Within r²SCAN, Rh2Zn3 (P4/m) is found to have a field gradient Vzz (Rh) of -2.60 ×10²¹ V/m² and a field gradient's asymmetry (Rh) of 0.04.
Within r²SCAN, Sc7BCl12 (R3) is found to have a bulk over shear modulus of 1.34, a longitudinal sound speed of 4.82 km/s, a transverse sound speed of 2.95 km/s, a mean sound speed of 3.25 km/s, a Debye temperature of 345 K and a minimum lattice thermal conductivity of 0.76 W/(m K).
LaRh3Sn2 (Imma) was studied in r²SCAN, where its colour CIELAB (L*) equals 76, its colour CIELAB (a*) equals 5, its colour CIELAB (b*) equals 8 and its colour CIELAB (C*) equals 9.
Within r2SCAN+rVV10, the point defect V_Ge^0 in GeSb4S7 (P2_1/m) (under germanium-rich conditions) is found to have a change of net moment of 0.0 μB.
Within r²SCAN, the LaSi/Si(100) metal-semiconductor junction, with interfacial Al is found to have an interface energy of 0.47 J/m².
ScWB3 (Cmcm) was studied in r²SCAN, where its nearest neighbours (B–B) equals 1.79 Å, its nearest neighbours (W–B) equals 2.37 Å and its nearest neighbours (Sc–B) equals 2.45 Å.
a vertical W0.75Mo0.25Se2/PtTeS heterostructure of monolayers was studied in r2SCAN+rVV10 with HSE06 band edges (remark: unreliable, as it has next to no gap; this method failed a lab check: barrier for holes), where its hole barrier from the lower sheet into the upper equals -0.990 eV.
Ba2Ga (Pnma) was studied in r²SCAN, where its magnetic moment equals 0.00 μB per atom.
Within r²SCAN, SrSc4Au5 (P4/mmm) is found to have a states at Fermi level with spin-orbit coupling of 0.53 per eV per atom.
Within r2SCAN+rVV10, Cs2SiTe4 (C2/m) is found to have a bulk modulus of 13 GPa.
Rb4Na2BiP (P-6m2) was studied in HSE06, where its theoretical band gap equals 0.44 eV.
Within r²SCAN, an electron trapped by its own lattice distortion in SrCaSn (Pnma) (remark: no self-trapped carrier was found) is found to have a trapping energy of 0.00 eV.
Ba6Sc2Ga4O15 (P2/c) was studied in r²SCAN, where its electrons per atom (filled shells, Ga 4p) equals 0.8, its band centre from the valence band top (filled shells, Ga 4p) equals -2.66 eV, its electrons per atom (filled shells, O 2p) equals 5.2 and its band centre from the valence band top (filled shells, O 2p) equals -1.41 eV.
CsDy(C2O4)(SO4)·H2O (P21/c) was studied in r2SCAN+rVV10, where its volume equals 13.0 Å³ per atom. Experimentally, it has a volume of 13.48 Å³/atom (273 K, diffraction).
FeNi2Ga3 (P4/mmm) was studied in r²SCAN (remark: With all its spins parallel, the crystal lies 2.0 meV per spin above this order in r2SCAN, which is far less than in the model. So its spins don't follow the model, and none of these values can be relied on), where its mean spins with what they induce (Fe) equals 2.49 μB.
Within r2SCAN+rVV10, Na2CeUTe4 (P2/m) is found to have a distance to the next valence band of its spin of 0.00 eV.
Within DD-r2SCANH+SOC, MgCd2AsClI2 (Pm) is found to have a theoretical smallest direct gap of 2.573 eV.
Within r²SCAN, Cu2TiS4 (Imma) is found to have a sunlight absorbed by an opaque piece of 55 %, a daylight through a 10 nm film of 42 %, a width of hyperbolic range of 0.00 eV and a mean interband ε2 from 800 to 2500 nm of 26.
Within r²SCAN, Cs2BiVO6 (P2_1/m) is found to have a volume of 21.7 Å³ per atom.
Within r2SCAN with HSE06 band edges, the point defect V_Se in BaSrCu2Se2F2 (P4mm) (1a site at x = 0, y = 0, z = 0.5, growth conditions giving the lowest defect formation energy) is found to have a formation energy with Fermi level at valence band top (charge +2) of 1.36 eV, a formation energy with Fermi level at valence band top (charge +1) of 2.31 eV, a formation energy with Fermi level at valence band top (charge 0) of 2.35 eV, a formation energy with Fermi level at valence band top (charge -1) of 4.68 eV and a formation energy with Fermi level at valence band top (charge -2) of 7.09 eV.
Mn2CrSbO6 (P-1) was studied in r2SCAN+U, where its volume equals 11.4 Å³ per atom. In the lab, Mn2CrSbO6 (P21/c) shows a volume of 10.63 Å³/atom (300 K, diffraction).
Within HSE06, AlGeP (P3m1) is found to have a theoretical least direct gap of 1.78 eV.
Within r²SCAN, the point defect Ir_i^0 in Mg2IrSi2 (P4/mbm) (simulation box of 40 atoms) is found to have a density of states within about 0.4 eV of the Fermi level of 0.195 states/eV per atom.
CaSn2Se3 (Immm) was studied in r2SCAN + SOC (remark: The undoped crystal's own electrons and holes change the coefficient by 10 μV/K or more up to 10¹⁹ per cm³ at 900 K, and the second set's often at heavier doping and lower temperature too. Those values hang on the gap, and on giving electrons and holes the same relaxation time. r2SCAN usually makes a gap too narrow. HSE06 gives these bands a gap of 0.72 eV), where its undoped Seebeck coefficient with scattering by density of states (300 K) equals 520 μV/K, its undoped Seebeck coefficient with scattering by density of states (600 K) equals 322 μV/K and its undoped Seebeck coefficient with scattering by density of states (900 K) equals 227 μV/K.
Y2ZnNi3 (R-3m) was studied in r²SCAN, where its lowest optical phonon at the zone centre (negative if imaginary) equals 52.20 cm⁻¹.
The point defect S_i in ordered Cd0.8Zn0.2S (R3m) (at the chemical potential limit most favorable to the defect) was studied in r2SCAN with HSE06 band edges, where its formation energy with Fermi level in mid gap equals 1.04 eV.
C on P's site in Cd2GeSiP4 (I-4) was studied in r2SCAN with HSE06 band edges, where its transition level above valence band (0/-1) equals 0.03 eV and its transition level below conduction band (0/-1) equals 2.05 eV.
K2MgHfTe4 (P2/m) was studied in r2SCAN+rVV10, where its band centre from the valence band top (filled shells, Te 5p) equals -2.07 eV.
Within mBJ, CsZnAs3O6 (R3) is found to have an electron effective mass of 0.96 electron masses.
La6Ge2AsS3 (C2/m) was studied in r2SCAN+rVV10, where its unscreened plasma energy of free electrons equals 2.76 eV, its least unscreened plasma energy over polarisations equals 2.67 eV, its lowest plasmon equals 11.74 eV, its sunlight absorbed by an opaque piece equals 66 %, its daylight through a 10 nm film equals 52 % and its width of hyperbolic range equals 0.00 eV.
Within r²SCAN, K2MgZrMo4O16 (C2/m) is found to have a mean Bader charge (K) of 0.89 e, a mean Bader charge (Mg) of 1.79 e, a mean Bader charge (Zr) of 2.77 e, a mean Bader charge (Mo) of 2.74 e and a mean Bader charge (O) of -1.08 e.
Cr3GaC2 (P6_3/mmc) was studied in r2SCAN + SOC, where its spin magnetisation equals 0.41 T.